Calculated properties

According to r²SCAN+D3(BJ), a sheet of ZrTiS4 (P2/m) (1 layer) has a cleaving energy of 0.4 J/m^2.

At the DFT-r2SCAN level, monoclinic Ti2MgO5 (No. 15) shows an absolute value of eQV_zz/h at the titanium nucleus of 10.7 MHz and a position of the highest-frequency peak in the titanium NQR spectrum of 2.26 MHz.

At the CAM-B3LYP level, chalcopyrite GaAgTe2 (at 2 GPa) shows a theoretical direct gap Eg,dir of 3.623 eV. In experiments on GaAgTe2 (I-42d) at ambient pressure, the band gap is 1.32 eV.

At the DFT-r2SCAN level, orthorhombic OsBa2RbO5 (No. 71) shows a heat of formation of -2.1 eV/atom.

At the DFT-r2SCAN level, orthorhombic Al3CuRu2 (No. 65) (constrained to the Ru2AuAl3 lattice) shows a mean distance to the closest neighbouring atom of 2.585 Å and an avg. NN distance at the Cu site (14 neighbors) of 2.801 Å.

At the DFT-r2SCAN level, hexagonal Co4YB (No. 191) shows a heat of formation of -0.2 eV/atom.

At the r²SCAN+U level, tetragonal Fe2CaO4 (No. 141) shows an electron effective mass along [001] of 6.0 m0.

According to DFT-HSE06, In3AlAs4 (P-43m) has an atomic volume of 27 A^3/atom.

At the r²SCAN with spin–orbit coupling level, cubic Laves phase Co2Ta shows an orbital contribution to the Ta magnetic moment with spins oriented along the a axis of -0.030 Bohr magnetons and an orbital contribution to the Co magnetic moment with spins oriented along the a axis of 0.099 Bohr magnetons.

At the DFT-r2SCAN level, triclinic ordered Ge0.1875Si0.8125 (No. 1) shows a NN Si–Si separation of 2.35 Å and a minimum germanium–silicon bond distance d_min of 2.38 Å.

According to DFT-r2SCAN, CuAu6In (Amm2) has an avg. Bader vol. (Cu) of 12.0 Å³, an avg. Bader vol. (Au) of 18.6 Å³ and an avg. Bader vol. (In) of 15.2 Å³.

At the DFT-HSE06 level, monoclinic PdRb2SSe (No. 12) (C2/m configuration, 100% heteroatomic pairs) shows a crystal density of 4.569 g/cc and a mean distance to the closest neighbouring atom of 2.828 Å.

According to r²SCAN+rVV10, F-43m GaSb(100) on Cmce Ba2PdF6(100) has a work per unit area to separate the interface into two free surfaces of 1.10 J/m^2, a shortest nearest-neighbour distance across the interface of 1.94 Å and a potential step due to the interface dipole of -0.20 eV.

According to r²SCAN+rVV10 with HSE06 band edges, trigonal Si3N4 (10-10) with a cubic GaP (110) overlayer has a valence band discontinuity ΔEv (positive if higher in GaP) of 1.92 eV and a conduction band discontinuity ΔEc (positive if higher in GaP) of -2.01 eV.

According to r²SCAN+U, tetragonal GeMoO4 (No. 109) has a ∂Eg/∂p of -2.3 meV/GPa, a theoretical band gap volume deformation potential of 0.57 eV, a theoretical slope of the minimum direct gap vs. ln(V/V0) of -0.37 eV, a normalized volume derivative of the magnetic moment, (V/M)(dM/dV) of 0.25 and a bulk modulus B of 244 GPa.

According to DFT-PBEsol, trigonal In6N3PAs2 (No. 157) (at 8 GPa) has a theoretical electronic band gap of 0.0 eV.

At the DFT-r2SCAN level, monoclinic InZr4Sc8 (No. 12) shows an In-site Vzz of 12.3 ×10²¹ V/m², an electric field gradient asymmetry η at the indium nucleus of 0.57, an absolute value of eQV_zz/h at the indium nucleus of 230 MHz and a position of the highest-frequency peak in the indium NQR spectrum of 37.3 MHz.

According to DFT-r2SCAN, the (10-14) surface of TbZnSn (P63/mmc) (ending in Zn over Sn) has an electron work function of 4.2 eV.

According to DFT-r2SCAN, RuPt7 (Fm-3m) has an atomic volume of 15 A^3/atom.

According to r²SCAN with spin–orbit coupling, cubic ZnRhCoMn (No. 216) has a m_orb(Co) for M ∥ [1 −1 1] of 0.048 Bohr magnetons, a m_orb(Co) for M ∥ [110] of 0.051 Bohr magnetons and a m_orb(Rh) for M ∥ [110] of 0.004 Bohr magnetons.

At the DFT-r2SCAN level, filled skutterudite Ru4EuSb12 shows an average Eu Bader charge of 1.41 e, an average Ru Bader charge of -0.53 e and an average Sb Bader charge of 0.06 e.

According to MACE-MPA-0 (machine-learned potential), orthorhombic Bi2YLaO4Se2 (No. 38) has a heat of formation of -2.1 eV/atom.

According to r²SCAN+U, tetragonal WCs2OF5 (No. 107) has an E_VBM − E_VBM(opposite spin) of 3.05 eV and a fully spin-polarised energy range at the bottom of the conduction band of 0.52 eV.

At the DFT-r2SCAN level, monoclinic Nb2ZnSe4 (No. 12) shows a Zn-site Vzz of -2.23 ×10²¹ V/m², an electric field gradient asymmetry η at the zinc nucleus of 0.65, an absolute value of eQV_zz/h at the zinc nucleus of 6.57 MHz, a position of the highest-frequency peak in the zinc NQR spectrum of 1.84 MHz, a Nb-site Vzz of -2.20 ×10²¹ V/m² and an electric field gradient asymmetry η at the niobium nucleus of 0.26.

At the DFT-r2SCAN level, hexagonal PdLaGe (No. 187) shows a wavelength at the reflectance minimum of 530 nm and a reflectance at the dip minimum of 36 %.

According to r²SCAN with spin–orbit coupling, orthorhombic NiCo14Fe (No. 38) has a magneto-crystalline anisotropy energy density K_MCA of 0.015 MJ/m³, an E_MCA of 0.0010 meV per magnetic atom and a spin part of the magnetisation of 1.93 T.

According to DFT-r2SCAN, MnNiRhGe (I-4m2) has a site-resolved magnetic moment (Mn) of 3.71 Bohr magnetons, a site-resolved magnetic moment (Ni) of 0.44 Bohr magnetons, a site-resolved magnetic moment (Rh) of 0.25 Bohr magnetons and a site-resolved magnetic moment (Ge) of -0.05 Bohr magnetons.

At the DFT-PBEsol level, cubic Pt3Mo (No. 221) ((001)-plane biaxial strain: -1.5%) shows a crystal density of 18.99 g/cc, a mean distance to the closest neighbouring atom of 2.732 Å, a d_min(Pt–first shell) of 2.732 Å, a longest Pt bond length in the first coordination shell of 2.777 Å and a relative change in the (001) interplanar spacing of 1.752 %.

At the DFT-r2SCAN level, monoclinic In3AgAc2 (No. 8) shows an ε′(633 nm) of 2.4 and an imaginary part of the dielectric constant at a wavelength of 633 nm of 21.

At the HSE06 with spin–orbit coupling level, conduction electrons in tetragonal ordered GaSb0.5P0.5 (No. 115) shows a peak thermoelectric power factor per relaxation time at 300 K of 5.0 ×10¹⁰ W/(m K² s), a peak thermoelectric power factor per relaxation time at 600 K of 23 ×10¹⁰ W/(m K² s) and a peak thermoelectric power factor per relaxation time at 900 K of 55 ×10¹⁰ W/(m K² s).

At the DFT-r2SCAN level, tetragonal BiPd4La2As3 (No. 115) shows an As 4p partial density of states at the Fermi level per eV per As atom of 0.58.

According to r²SCAN with spin–orbit coupling, conduction electrons in tetragonal Rh5Mg2GeB2 (No. 127) (remark: The undoped crystal's own electrons and holes change the coefficient by 10 μV/K or more up to 10²¹ per cm³ at 300 K, up to 10²¹ at 600 K and up to 10²¹ at 900 K, and the second set's often at heavier doping and lower temperature too. Those values, of which some even have their sign reversed, hang on the overlap, and on giving electrons and holes the same relaxation time. r2SCAN can close a real gap) has a 600 K Seebeck coefficient when doped to 1e+18 carriers per cubic centimeter of 26 μV K⁻¹, a 600 K Seebeck coefficient when doped to 1e+19 carriers per cubic centimeter of 26 μV K⁻¹, a 600 K Seebeck coefficient when doped to 1e+20 carriers per cubic centimeter of 25 μV K⁻¹ and a 600 K Seebeck coefficient when doped to 1e+21 carriers per cubic centimeter of 13 μV K⁻¹.